Simulation summary

Within r2SCAN+U, ZnMnF6 (space group R-3) is found to have an average volume per atom of 11.7 Å³ per atom.
Ba3AlN3 (space group P6_3/m) was studied in PET-OMat-S (machine-learned potential), where its average volume per atom equals 23.8 Å³ per atom.
Tl2CdSiS4 (space group I-42m) was studied in r²SCAN, where its average volume per atom equals 24.8 Å³ per atom.
Within GFN1-xTB (tight binding), cubic diamond (C) (-3% biaxial strain in the (110) plane) is found to have an average volume per atom of 5.3 Å³ per atom. Experiment gives unstrained C (Fd-3m) a volume of 5.67 Å³/atom (313 K, diffraction).
Within r2SCAN+rVV10, K2NaAlBi2 (space group Ibam) is found to have an average volume per atom of 33.6 Å³ per atom.
Cu3Fe2Co (space group Pm) (at 6 GPa) was studied in EAM (force field) (remark: doubtful), where its average volume per atom equals 11.3 Å³ per atom.
Cd3HgSe4 (space group Pm) (-1.2% biaxial strain in the (100) plane) was studied in LDA, where its average volume per atom equals 27.3 Å³ per atom.
Within r2SCAN+rVV10, Na2Pa2Te5 (space group Cmce) is found to have an average volume per atom of 30.8 Å³ per atom.